Simulation summary

Calculations on RbAu3Se2 in P-3m1 (element: Rb) with PBEsol, harmonic yield a ratio of upper to lower edge frequency of the lowest phonon band gap (PBEsol, 1 if no gap) of 1.94, a zero-point vibrational energy calculated with PBEsol of 17.9 meV per atom, a phonon entropy at 298 K calculated with the PBEsol functional of 313.8 J/(mol K), a normalized first moment of the Rb partial phonon DOS (PBEsol) of 52 1/cm, a PBEsol ⟨F⟩ of Rb of 15 N/m and a 1D u_rms (Rb, 0 K, PBEsol) of 0.0652 Å.

With r2SCAN, harmonic, we obtain for Ti2RhGa8 in P4/mmm a ratio of upper to lower edge energy of the lowest-energy phonon gap with the r2SCAN meta-GGA (taken as 1 if gapless) of 1, a phonon zero-point energy computed with the r2SCAN functional of 28.7 meV per atom and a r2SCAN vibrational entropy at 298 K of 384 J/(mol K).

Calculations on RbKPdP2 in Cmcm (element: Rb) with r2SCAN+rVV10, harmonic, at constant volume yield a harmonic heat capacity CV at 298 K (r2SCAN) of 116.5 J/(mol K).

Calculations on Mg5CdS6 in P31m with a learned potential, harmonic, at constant volume, on a structure that the potential relaxed and DFT didn't yield a harmonic heat capacity at 298 K by a learned potential of 263 J/(mol K).

As measured, CaWO4 (I41/a) has a heat capacity of 27.9 cal/(mol K) (292 to 322 K). Calculations on CaWO4 in I41/a with r2SCAN, quasi-harmonic to first order, at constant pressure yield a constant-pressure heat capacity Cp at 300 K computed with the r2SCAN functional of 114.0 J/(mol K).

Experimentally, Ta (Im-3m) has a linear thermal expansion coefficient of 6.5 10⁻⁶/K (300 K, experiment column), a Grüneisen parameter of 1.75 (from cV/beta extrapolated to 0 K), a heat capacity of 25.7 J/(mol K) (bcc, 293 K) and a standard entropy of 41.51 J/(mol K) (bcc, 298 K). Calculations on alpha-elemental tantalum (Ta) with PBEsol yield an average linear thermal expansion coefficient at 300 K of 6.794 ppm/°C, an overall Grueneisen parameter (T = 300 K) of 1.807, a Cp(300 K) of 25.44 J/(mol K) and an entropy at 298.15 K of 41.21 J/(mol K).

Experimentally, Na2Te (Fm-3m) has a heat capacity of 77.3 J/(mol K) (C1 type, 298.15 K). With PBEsol, we obtain for Na2Te in Fm-3m a min. optical phonon freq. at Γ (imag. as negative) of 137.5 1/cm, an average linear thermal expansion coefficient at 300 K of 26.99 ppm/°C, an overall Grueneisen parameter (T = 300 K) of 1.297, a Cp(300 K) of 74.88 J/(mol K) and an entropy at 298.15 K of 124.83 J/(mol K).

With PET-MAD, harmonic (on a structure that the potential relaxed and DFT didn't), we obtain for K2NbClF6 in Fmm2 an ω_upper/ω_lower of the lowest phonon gap (MLIP, 1 if none) of 1.08, a zero-point energy from a machine-learned potential of 46.7 meV per atom, a vibrational entropy at 298 K by a learned potential of 296 J/(mol K) and a harmonic heat capacity at 298 K by a learned potential of 213 J/(mol K).